With hybrid DFT (HSE06), we obtain for Cs2NaInBr4 (space group P2/m) a calculated electronic band gap of 3.45 eV.
Calculations on half-Heusler TaIrGe with DFT (r2SCAN) (remark: signs depend on the cell's orientation) yield a linear electrooptic coefficient r41 (ionic term) of -0.73 pm/V.
Calculations on the iron niobium sulfide FeNb<sub>3</sub>S<sub>6</sub> (space group P6<sub>3</sub>22) with DFT (r2SCAN) yield a cell volume per atom of 17.9 A^3/atom. As measured, it has a volume of 17.53 Å³/atom (diffraction).
With DFT (r2SCAN), we obtain for the tantalum gallium silicide Ta<sub>4</sub>GaSi (space group P4/mcc) an average interband ε<sub>2</sub> from 800 to 2500 nm of 27.5, a volume-normalized absorption cross-section of a small spherical particle in water, averaged over λ = 700–1350 nm of 4.8 μm² per μm³ and a volume-normalized absorption cross-section of a small spherical particle in water, averaged over λ = 400–700 nm of 11.7 μm² per μm³.
With DFT (r2SCAN), we obtain for the (211) facet of hafnium aluminum silicide Hf<sub>2</sub>AlSi<sub>2</sub> (space group P4/mbm) a surface energy of 1.38 J/m^2.
Calculations on nickel antimonide sulfide (space group P2<sub>1</sub>3) with DFT (r2SCAN) yield an ω<sub>p</sub> of 2.51 eV, a root-mean-square Fermi velocity of 3.16 ×10⁵ m/s and an electrical resistivity times electron MFP of 28.6 ×10⁻¹⁶ Ω m².
With rVV10, we obtain for C<sub>7</sub>H<sub>10</sub>O<sub>5</sub> (space group P2<sub>1</sub>) (under an applied pressure of 2 GPa) a min. optical phonon freq. at Γ (imag. as negative) of 61.17 1/cm.
Calculations on the sodium magnesium silver fluoride NaMgAgF<sub>6</sub> (space group P312) (at the lattice parameters of NaMgCuF<sub>6</sub>) with DFT (r2SCAN) (remark: doubtful: the cells may be in different spin or electronic states, so their differences needn't come from the stated change) yield a min. optical phonon freq. at Γ (imag. as negative) of -139.7 1/cm.